Simulation summary

cyclohexaselenium (Se) was studied in r²SCAN+D3(BJ), where its calculated smallest valence-to-conduction band gap at the same k-point equals 1.716 eV. Experimentally, Se (P3221) has a smallest direct gap of 1.95 eV (at an unstated temperature).